Calculated properties

1. α-cristobalite germanium dioxide (#92), under biaxial strain of +2% in the (110) plane: PET-OMAD-S (machine-learned potential) atomic volume 15.2 A^3/atom [experimental value: unstrained GeO2 (P42/mnm): volume = 9.26 Å³/atom (diffraction)]
2. Al4Ir2LaPd (#166): DFT (r2SCAN) enthalpy of formation -0.87 eV per atom
3. C6H7N3 (#14): r2SCAN+rVV10 enthalpy of formation 0.06 eV per atom
4. Br9Cr2Cs3Rb (#164): r2SCAN+U+rVV10 convex hull distance ΔE_hull 59 meV/atom, mass per unit volume 4.18 g/cm^3
5. MgNpO6Pb (#163): DFT (r2SCAN) n-type DOS effective mass 2.9 m_0, electron effective density of states (Nc) at room temperature 1.2e+20 cm^-3, splitting between the lowest CB and the next like-spin CB 0.31 eV, density of states effective mass of holes 28 m_0, effective density of states in the valence band at room temperature 3.8e+21 cm^-3, spacing between the uppermost valence band and the next one of like spin 0.60 eV
6. scheelite lanthanum niobate: DFT (r2SCAN) phonon cut-off frequency ν_max 822 cm^-1, frequency of the uppermost LO branch as q → 0 822 cm^-1, mean phonon frequency 338 cm^-1, Debye characteristic temperature from the first moment of the phonon spectrum 649 K, largest phonon DOS gap 151 cm^-1, zero-point energy (ZPE) 63.0 meV/atom
7. Ga0.75Al0.25N/Ga0.3125Al0.6875N heterostructure, (0001) orientation, at the in-plane lattice constant of AlN: HSE06+SOC band offset CBM(Al0.6875Ga0.3125N) − CBM(Al0.25Ga0.75N) 0.570 eV, theoretical Eg(Al0.25Ga0.75N) 3.86 eV, theoretical Eg(Al0.6875Ga0.3125N) 4.80 eV
8. F3H2O2PbV (#2): r2SCAN+U+rVV10 mean V spin magnetic moment including the spin polarization it induces 2 μ_B
9. NbSn/amorphous ZrO2 stack: r2SCAN with HSE06 band edges (remark: a learned potential made the glass; doubtful) barrier height ΦBp 3.651 eV
10. Ag2CuTaTe4 (#111): the study of doping limits (r2SCAN+rVV10, against HSE06's band edges) n-type Fermi-level pinning position below the conduction band edge 0.59 eV, p-type dopability limit above the valence band edge -0.05 eV
11. CuRh3Si4Y2 (#115): DFT (r2SCAN) L* 75, a* (CIELAB colour) 3, CIELAB b* (+ yellow, − blue) 9, C* value in CIELAB color space 10
12. Cl6LiRbV (#149): r2SCAN+U+rVV10 enthalpy of formation -1.64 eV per atom